Calculated properties

Within r2SCAN, ZnRh$_3$Y$_2$Si$_4$ (P-4m2) is found to have a volume of 16.6 Å³/atom.
Within PET-OMAD-S (machine-learned potential), Cd$_2$PbSTe$_2$ (Imm2) (biaxially strained by +1% in the (001) plane) is found to have a volume of 34.3 Å³/atom.
Ni$_2$Ge (dinickel germanide) (P6$_3$/mmc) was studied in optB88-vdW, where its volume equals 12.1 Å³/atom.
Y$_2$NBi (P4/nmm) was studied in PBEsol, where its volume equals 22.7 Å³/atom.
Within r2SCAN, Al$_6$Mg$_5$O$_{14}$ (Pmma) is found to have a volume of 9.4 Å³/atom.
Sr$_2$BaO$_3$ (C2/c) was studied in HSE06, where its volume equals 18.5 Å³/atom.
V$_2$Nb$_2$Ti$_3$N$_7$ (R3m) (at 10 GPa) was studied in r2SCAN, where its volume equals 9.3 Å³/atom.
MgTe (P-3m1) was studied in r2SCAN+rVV10, where its volume equals 33.1 Å³/atom. As measured, MgTe (P63mc) has a volume of 33.00 Å³/atom (diffraction).
MgSc$_3$O (Cm) was studied in r2SCAN, where its volume equals 19.6 Å³/atom.
Within r2SCAN+U+rVV10, MnCdCl$_4$ (R-3m) is found to have a volume of 23.8 Å³/atom.
Within optB86b-vdW, In2SbTe4 (R-3m) is found to have a volume of 31.5 Å³/atom.
RuTi$_3$O$_8$ (Cm) was studied in r2SCAN+U, where its volume equals 10.5 Å³/atom.
CaIrO3-type zinc metagermanate was studied in PBEsol, where its volume equals 9.4 Å³/atom.
Within PBEsol, Ba$_2$SbAsO$_6$ (Fm-3m) is found to have a volume of 13.9 Å³/atom.
Al$_2$Zr$_3$ (P4$_2$/mnm) was studied in r2SCAN, where its volume equals 20.5 Å³/atom.
BaPbCa$_2$SbBiS (I4mm) was studied in r2SCAN, where its volume equals 34.5 Å³/atom.